With DFT (r2SCAN), we obtain for cubic scandium(III) nitride a strongest Raman line efficiency of 0 ×10⁻⁹ per cm per sr, a total Raman efficiency of 0 ×10⁻⁹ per cm per sr and a mean electronic permittivity of 10.24. Measurements on ScN (Fm-3m) find an electronic permittivity of 8.3 (film, spectroscopic ellipsometry).